DFT results

Task: estimate the r²SCAN+rVV10 result for orthorhombic Sr3TaAs3O (Pnma, #62).
Answer: formation energy -1.69 eV per atom

In the lab, Cu2ZnSnSe4 (I-4) shows a formation enthalpy of -392 kJ/mol (calorimetry of direct synthesis from the elements).
Q: What does GGA-PBEsol give for kesterite-type Cu2ZnSnSe4?
A: The formation energy is -0.37 eV per atom.

Task: estimate the HSE result for monoclinic Ta6O (C2/m, #12).
Answer: formation energy -0.61 eV per atom

Task: estimate the HSE result for trigonal TiReSTe3 (P3m1, #156) (remark: doubtful: it includes the strain energy of another functional's geometry).
Answer: formation energy -0.33 eV per atom

Q: What does r²SCANh give for tetragonal ordered ZnTe0.2Se0.8 (I-4, #82)?
A: The formation energy is -0.84 eV per atom.

Q: What does r²SCAN give for tetragonal HfPt6Sn (P4/mmm, #123)?
A: The formation energy is -0.78 eV per atom.

Q: What does LAK give for CoCu3Al6 (P3m1)?
A: The formation energy is -0.24 eV per atom.

Q: What does MACE-MPA-0 (machine-learned potential) give for tetragonal BaSr2ZnSb2O (I4mm, #107)?
A: The formation energy is -1.16 eV per atom.

Q: What does r²SCAN+U give for monoclinic Y2NiGeO6 (P21/c, #14)?
A: The formation energy is -2.86 eV per atom.

Task: estimate the GGA-PBEsol result for cubic TiTaW2 (F-43m, #216).
Answer: formation energy -0.04 eV per atom

Q: What does GGA-PBEsol give for hexagonal MnNiSi?
A: The formation energy is -0.49 eV per atom.

Q: What does r²SCAN+rVV10 give for NaHoS2 (R-3m)?
A: The formation energy is -2.17 eV per atom.

Task: estimate the GGA-PBEsol result for orthorhombic InAl3P2As2 (Cmm2, #35).
Answer: formation energy -0.42 eV per atom

Task: estimate the PET-MAD-S 1.6 (machine-learned potential) result for tetragonal AuGaTe2 (I-42d, #122).
Answer: formation energy -0.27 eV per atom

Q: What does r²SCAN give for TiVWB3 (Pmn21)?
A: The formation energy is -0.82 eV per atom.

Q: What does r²SCAN give for hexagonal Zr5AlSb3 (P63/mcm, #193)?
A: The formation energy is -0.80 eV per atom.

Q: What does r²SCAN give for orthorhombic Pa2OsSi2 (Immm, #71)?
A: The formation energy is -0.66 eV per atom.

Q: What does r²SCAN give for cubic Y3Ru4Ge13 (Pm-3n, #223)?
A: The formation energy is -0.42 eV per atom.

Q: What does r²SCAN give for Zr13Pt2 (P-1)?
A: The formation energy is -0.27 eV per atom.

Q: What does r²SCAN give for orthorhombic Sc5CoAu2 (Pbam, #55)?
A: The formation energy is -0.54 eV per atom.

Task: estimate the r²SCAN result for monoclinic NiCr2Se4 (C2/m, #12).
Answer: formation energy -0.69 eV per atom

Task: estimate the r²SCAN+U+rVV10 result for cubic Fr2NaCrCl6 (Fm-3m, #225).
Answer: formation energy -1.96 eV per atom

Measurements on Na2B8O13 (P21/c) find a formation enthalpy of -5902.8 kJ/mol (298 K).
Q: What does r²SCAN0 give for Na2B8O13 (P21/c)?
A: The formation energy is -2.62 eV per atom.

Q: What does HSEsol give for ZnSc2S4 (Fd-3m)?
A: The formation energy is -1.84 eV per atom.